First-principles data

LaCoNiH6 (lanthanum cobalt nickel hydride) (#187) / r²SCAN / mean atomic volume 8 Å³/atom
Bi2Te3 (bismuth telluride) (#166), at 3 gigapascals / r²SCAN / mean atomic volume 32 Å³/atom; vs expt.: Bi2Te3 (R-3m) at ambient pressure: volume = 33.95 Å³/atom (diffraction)
ZrSn2S2Se4 (#12), at 0.5 gigapascals / HSE06+D3(BJ) / mean atomic volume 23 Å³/atom
RaSrBr4 (radium strontium bromide) (#166) / GGA-PBEsol / mean atomic volume 36 Å³/atom
intermetallic WPt2Ni (#47) / PET-OMat-S (machine-learned potential) / mean atomic volume 14 Å³/atom
CdSiN2 (#33) / r²SCAN / mean atomic volume 12 Å³/atom
Pb3Sn3SeS5 (#8), -1.5% (100) biaxial strain / r²SCAN / mean atomic volume 27 Å³/atom
intermetallic TaSn (#191) / GGA-PBEsol / mean atomic volume 23 Å³/atom
PbGe3 (lead germanide) (#115) / OFR2 / mean atomic volume 27 Å³/atom
BaSc2S4O12 (#2) / MACE-MPA-0 (machine-learned potential) / mean atomic volume 16 Å³/atom
Mg2Cd3ZnS6 (P2/m) / PET-OMat-S (machine-learned potential) / mean atomic volume 20 Å³/atom
C12H16Cl4N2O6Pt (#2), at 2 gigapascals / rVV10 / mean atomic volume 10 Å³/atom; vs expt.: C12H16Cl4N2O6Pt (P-1) at ambient pressure: volume = 11.36 Å³/atom (173 K, diffraction)